Computed values

According to r²SCAN, Pb replacing Ga (PbGa) in Hf₄GaC₂Se [No. 187] (1 out of 4) has a lattice parameter a of 3.365 Å, a unit cell dimension c of 13.26 Å, an average distance from the dopant site to its 6 nearest neighbors of 3.022 Å and a volume change per atom of 1.317 %. At the HSE level, Sr₂HfTiO₆ [No. 123] (at 10 gigapascals) shows a lattice parameter a of 3.954 Å, a unit cell dimension c of 7.841 Å, a calculated density of 6.741 g cm⁻³, an average nearest-neighbor distance of 2.098 Å, a minimum first-shell coordination distance d_min of Sr of 2.724 Å and a distance from Sr to its farthest first-shell neighbor of 2.845 Å. At the r²SCAN+rVV10 level, V₃CrSe₈ [No. 166] shows a lattice parameter a of 6.849 Å, a unit cell dimension c of 18.74 Å, a calculated density of 5.474 g cm⁻³, an average nearest-neighbor distance of 2.490 Å and an average layer spacing d_avg of 6.247 Å. At the r²SCAN level, Na replacing Lu (NaLu) in M'-lutetium orthotantalate [No. 13] (1 out of 4) shows a lattice parameter a of 5.066 Å, a cell length b of 5.432 Å, a unit cell dimension c of 5.325 Å, an average distance from the dopant site to its 8 nearest neighbors of 2.482 Å and a volume change per atom of 1.417 %. At the GGA-PBEsol level, Mn₄VFeGe₂N₂ [No. 97] (remark: doubtful) shows a lattice parameter a of 5.223 Å, a unit cell dimension c of 7.808 Å, a calculated density of 7.794 g cm⁻³ and an average nearest-neighbor distance of 2.010 Å. According to GGA-PBEsol, MgCoGe [No. 129] has a lattice parameter a of 3.844 Å, a unit cell dimension c of 6.114 Å, a calculated density of 5.730 g cm⁻³ and an average nearest-neighbor distance of 2.488 Å. As measured, MgCoGe (P4/nmm) has a = 3.896, c = 6.193 Å (X-ray diffraction). At the GGA-PBEsol level, ScHf₂Fe₉ [No. 166] (uniaxially strained by -4.5% along [0001]) shows a lattice parameter a of 4.864 Å, a unit cell dimension c of 22.30 Å, a calculated density of 9.865 g cm⁻³, an average nearest-neighbor distance of 2.440 Å, a minimum first-shell coordination distance d_min of Hf of 2.752 Å and a distance from Hf to its farthest first-shell neighbor of 3.152 Å. According to HSE, Cd₃Hg₂ZnTe₆ [No. 156] has a lattice parameter a of 4.584 Å, a unit cell dimension c of 22.62 Å, a calculated density of 6.330 g cm⁻³, an average nearest-neighbor distance of 2.796 Å, a minimum first-shell coordination distance d_min of Te of 2.674 Å and a distance from Te to its farthest first-shell neighbor of 2.846 Å.